First-principles data

- NaSrInAs2 (C2/m): r2SCAN+rVV10 calculated smallest valence-to-conduction band separation at the same k-point 0.55 eV
- Cs2UCl2F4 (C2/m): HSE06 calculated smallest valence-to-conduction band separation at the same k-point 3.76 eV
- C8H20AuF6N4P (C2/m): HSE06 calculated smallest valence-to-conduction band separation at the same k-point 4.78 eV, calculated electronic band gap Eg with SOC included 4.62 eV, calculated smallest direct gap including spin–orbit coupling (SOC) 4.73 eV
- CuGa3P2Se2 (P-4m2): HSE06 calculated smallest valence-to-conduction band separation at the same k-point 1.57 eV
- AgSeO4 (C2/c): HSE06 calculated smallest valence-to-conduction band separation at the same k-point 2.88 eV
- Na2Ni2FeO6 (C2/m): HSE06 calculated smallest valence-to-conduction band separation at the same k-point 2.30 eV
- Ga2Te5 (I4/m): HSE06 calculated smallest valence-to-conduction band separation at the same k-point 1.56 eV, calculated electronic band gap Eg with SOC included 1.45 eV, calculated smallest direct gap including spin–orbit coupling (SOC) 1.49 eV; vs experimental value: Ga2Te5 (I4/m): smallest direct gap 1.36 eV (film, optical absorption corrected for scattering)
- Sr3Mn2HfO9 (P-3m1): r2SCAN+U calculated smallest valence-to-conduction band separation at the same k-point 2.17 eV, calculated electronic band gap Eg with SOC included 1.99 eV
- CaBi2Ta2O9 (I4/mmm): HSE06 calculated smallest valence-to-conduction band separation at the same k-point 4.06 eV, ρ_calc 8.62 g/cm3, E_hull (compound itself excluded from the hull) 55 meV/atom
- CsCa2W2ReO12 (C2/c): r2SCAN calculated smallest valence-to-conduction band separation at the same k-point 3.40 eV
- Cs2Mo4O13 (P-1): HSE06 calculated smallest valence-to-conduction band separation at the same k-point 4.62 eV, calculated electronic band gap Eg with SOC included 4.61 eV
- Pb2NiTeO6 (Fm-3m): HSE06 calculated smallest valence-to-conduction band separation at the same k-point 3.49 eV, calculated electronic band gap Eg with SOC included 3.47 eV